DFT results

r2SCAN+rVV10 predicts that YHg2Te in Cmcm has a modulus of rigidity (G) of 19 GPa and a Young's modulus (Y) of 52 GPa.
r2SCAN+U predicts that Y$_{2}$CuFeO$_{6}$ in P2$_{1}$/c has a modulus of rigidity (G) of 87.4 GPa, a Young's modulus (Y) of 227 GPa, a Poisson's ratio of 0.30, a volumetric mass density of 5.93 g/cm³, a modulus of hydrostatic compression of 190 GPa and a universal anisotropy index (5G_V/G$_{R}$ + K$_{V}$/K$_{R}$ − 6) of 0.12.
r2SCAN meta-GGA gives IrO2 in P42/mnm a modulus of rigidity (G) of 109 GPa and a Young's modulus (Y) of 291 GPa.
r2SCAN meta-GGA gives CaAuZn in Pnma a modulus of rigidity (G) of 17.6 GPa, a Young's modulus (Y) of 48.6 GPa, a Poisson's ratio of 0.38, a volumetric mass density of 7.93 g/cm³, a modulus of hydrostatic compression of 66.1 GPa and a universal anisotropy index (5G_V/G$_{R}$ + K$_{V}$/K$_{R}$ − 6) of 1.1.
r2SCAN+U gives TlV$_{4}$O$_{10}$ in P$\bar{1}$ a modulus of rigidity (G) of 31.1 GPa, a Young's modulus (Y) of 80.5 GPa, a Poisson's ratio of 0.29, a volumetric mass density of 4.62 g/cm³, a modulus of hydrostatic compression of 45.9 GPa and a universal anisotropy index (5G_V/G$_{R}$ + K$_{V}$/K$_{R}$ − 6) of 2.8.
r2SCAN+rVV10 gives 3R-molybdenum sulfoselenide a modulus of rigidity (G) of 36.6 GPa, a Young's modulus (Y) of 89.6 GPa, a Poisson's ratio of 0.23, a volumetric mass density of 5.95 g/cm³, a modulus of hydrostatic compression of 39.2 GPa and a universal anisotropy index (5G_V/G$_{R}$ + K$_{V}$/K$_{R}$ − 6) of 4.8.
r2SCAN+rVV10 predicts that Pr$_{2}$Co$_{2}$I in P6$_{3}$/mmc has a modulus of rigidity (G) of 28.3 GPa, a Young's modulus (Y) of 73.1 GPa, a Poisson's ratio of 0.29, a volumetric mass density of 6.95 g/cm³, a modulus of hydrostatic compression of 58.3 GPa and a universal anisotropy index (5G_V/G$_{R}$ + K$_{V}$/K$_{R}$ − 6) of 0.19.
r2SCAN meta-GGA predicts that Ir3Zn in Imm2 has a modulus of rigidity (G) of 133 GPa and a Young's modulus (Y) of 347 GPa.
r2SCAN meta-GGA predicts that NdPO4 in P21/c has a modulus of rigidity (G) of 62.2 GPa, a Young's modulus (Y) of 160 GPa, a Poisson's ratio of 0.29, a volumetric mass density of 5.39 g/cm³, a modulus of hydrostatic compression of 124 GPa and a universal anisotropy index (5G_V/G$_{R}$ + K$_{V}$/K$_{R}$ − 6) of 0.50. As measured, it has a shear modulus of 63 GPa (polycrystal), a Young's modulus of 164 GPa (polycrystal), a density of 5.43 g/cm³ (monazite, natural mineral, calculated from cell) and a bulk modulus of 127 GPa (polycrystal).
r2SCAN meta-GGA gives AgMg$_{2}$WO$_{6}$ in P1 a modulus of rigidity (G) of 54.5 GPa, a Young's modulus (Y) of 144 GPa, a Poisson's ratio of 0.32, a volumetric mass density of 6.37 g/cm³, a modulus of hydrostatic compression of 128 GPa and a universal anisotropy index (5G_V/G$_{R}$ + K$_{V}$/K$_{R}$ − 6) of 0.73.
r2SCAN+rVV10 predicts that Mg$_{2}$Hg$_{2}$Te$_{3}$I$_{2}$ in I$\bar{4}$m2 has a modulus of rigidity (G) of 9 GPa and a Young's modulus (Y) of 25 GPa.
r2SCAN meta-GGA predicts that Sr2Ir4Ge3Sb in P-4m2 has a modulus of rigidity (G) of 48.1 GPa, a Young's modulus (Y) of 129 GPa, a Poisson's ratio of 0.34, a volumetric mass density of 10.9 g/cm³, a modulus of hydrostatic compression of 133 GPa and a universal anisotropy index (5G_V/G$_{R}$ + K$_{V}$/K$_{R}$ − 6) of 0.16.
r2SCAN meta-GGA gives Mg$_{4}$CrRh$_{5}$ in P4/mmm a modulus of rigidity (G) of 69.4 GPa, a Young's modulus (Y) of 178 GPa, a Poisson's ratio of 0.29, a volumetric mass density of 7.60 g/cm³, a modulus of hydrostatic compression of 138 GPa and a universal anisotropy index (5G_V/G$_{R}$ + K$_{V}$/K$_{R}$ − 6) of 0.44.
r2SCAN meta-GGA predicts that BaMnFeS$_{4}$ in C2/m has a modulus of rigidity (G) of 18 GPa and a Young's modulus (Y) of 46 GPa.
r2SCAN meta-GGA gives MnIr5 in Amm2 a modulus of rigidity (G) of 141 GPa, a Young's modulus (Y) of 368 GPa, a Poisson's ratio of 0.30, a volumetric mass density of 20 g/cm³, a modulus of hydrostatic compression of 314 GPa and a universal anisotropy index (5G_V/G$_{R}$ + K$_{V}$/K$_{R}$ − 6) of 0.48.
r2SCAN+rVV10 predicts that Cs$_{2}$NaVO$_{4}$ in P2$_{1}$/m has a modulus of rigidity (G) of 18 GPa and a Young's modulus (Y) of 46 GPa.
r2SCAN meta-GGA predicts that V$_{2}$Mn$_{3}$Si in Cmmm has a modulus of rigidity (G) of 84.7 GPa, a Young's modulus (Y) of 200 GPa, a Poisson's ratio of 0.18, a volumetric mass density of 6.15 g/cm³, a modulus of hydrostatic compression of 103 GPa and a universal anisotropy index (5G_V/G$_{R}$ + K$_{V}$/K$_{R}$ − 6) of 0.69.
r2SCAN meta-GGA predicts that Zn3Ga2Al3 in Immm has a modulus of rigidity (G) of 18.2 GPa, a Young's modulus (Y) of 50.9 GPa, a Poisson's ratio of 0.40, a volumetric mass density of 5.47 g/cm³, a modulus of hydrostatic compression of 81.3 GPa and a universal anisotropy index (5G_V/G$_{R}$ + K$_{V}$/K$_{R}$ − 6) of 1.4.
r2SCAN meta-GGA predicts that Nb$_{2}$CoGa$_{3}$ in P6$_{3}$/mmc has a modulus of rigidity (G) of 105 GPa, a Young's modulus (Y) of 262 GPa, a Poisson's ratio of 0.25, a volumetric mass density of 8.63 g/cm³, a modulus of hydrostatic compression of 173 GPa and a universal anisotropy index (5G_V/G$_{R}$ + K$_{V}$/K$_{R}$ − 6) of 0.04.
r2SCAN meta-GGA gives CaMnRhGe$_{2}$ in I$\bar{4}$m2 a modulus of rigidity (G) of 49.6 GPa, a Young's modulus (Y) of 127 GPa, a Poisson's ratio of 0.28, a volumetric mass density of 6.34 g/cm³, a modulus of hydrostatic compression of 95.0 GPa and a universal anisotropy index (5G_V/G$_{R}$ + K$_{V}$/K$_{R}$ − 6) of 0.12.
r2SCAN meta-GGA predicts that LaMgCu$_{4}$ in F$\bar{4}$3m has a modulus of rigidity (G) of 34.1 GPa, a Young's modulus (Y) of 90.7 GPa, a Poisson's ratio of 0.33, a volumetric mass density of 7.02 g/cm³, a modulus of hydrostatic compression of 87.9 GPa and a universal anisotropy index (5G_V/G$_{R}$ + K$_{V}$/K$_{R}$ − 6) of 0.16.
r2SCAN meta-GGA gives Dy$_{3}$NiGaSe$_{7}$ in P6$_{3}$ a modulus of rigidity (G) of 31.2 GPa, a Young's modulus (Y) of 79.2 GPa, a Poisson's ratio of 0.27, a volumetric mass density of 6.98 g/cm³, a modulus of hydrostatic compression of 57.6 GPa and a universal anisotropy index (5G_V/G$_{R}$ + K$_{V}$/K$_{R}$ − 6) of 0.02.
r2SCAN meta-GGA predicts that Y$_{4}$Sc$_{7}$ZrO$_{16}$ in Pm has a modulus of rigidity (G) of 94 GPa and a Young's modulus (Y) of 242 GPa.
r2SCAN meta-GGA predicts that SrAcTcN$_{4}$ in P2$_{1}$/m has a modulus of rigidity (G) of 15.0 GPa, a Young's modulus (Y) of 40.9 GPa, a Poisson's ratio of 0.37, a volumetric mass density of 6.15 g/cm³, a modulus of hydrostatic compression of 38.9 GPa and a universal anisotropy index (5G_V/G$_{R}$ + K$_{V}$/K$_{R}$ − 6) of 8.7.